Simulation summary

Crystal  Space group  Case  measured  Functional  Result
Be1 Cd3 S4  I-42m  (102) face  -  r²SCAN+rVV10  VBM depth below vacuum 6.41 eV
YInO2S  P4mm  -  -  r2SCAN  E$_{f}$ -2.49 eV per atom
Dy1 Ga1 Pd2  Pnma  -  -  r2SCAN  absolute value of eQV_zz/h at the gallium nucleus 20.4 MHz; highest pure quadrupole resonance frequency of gallium 10.2 MHz
stannite Cu2ZnGeSe4  I-42m  -  volume = 21.73 Å³/atom (diffraction)  B3LYP  average volume per atom 23.3 Å3/atom
C4 Hf2 Mo1 Si1  P3m1  +1.5% uniaxial strain along [1-100]  -  PET-OMAD-S (machine-learned potential)  strain-induced change in total energy 1.366 meV/atom; uniaxial stress σ (positive in tension) 2.258 GPa
trigonal BeF$_{2}$(10-10) on top of orthorhombic Si$_{2}$N$_{2}$O(010)  -  -  -  r²SCAN+rVV10  separation work 2.47 J m-2; shortest interatomic distance across the interface 1.63 angstrom; interfacial dipole shift 1.94 eV
Y6Sb5S  C2/m  -  -  r²SCAN+rVV10  Y 4d contribution to N(E$_{F}$) in states per eV per Y atom 0.30; Sb 5s contribution to N(E$_{F}$) in states per eV per Sb atom 0.001; Sb 5p contribution to N(E$_{F}$) in states per eV per Sb atom 0.064; S 3p contribution to N(E$_{F}$) in states per eV per S atom 0.031
(C10H6)(C8H4N2)  P-1  -  -  r²SCAN+rVV10  C$_{44}$ 16.6 GPa; C$_{55}$ 9.1 GPa; C$_{66}$ 10.8 GPa; C$_{14}$ -3.7 GPa; C$_{15}$ 3.2 GPa; C$_{16}$ -1.4 GPa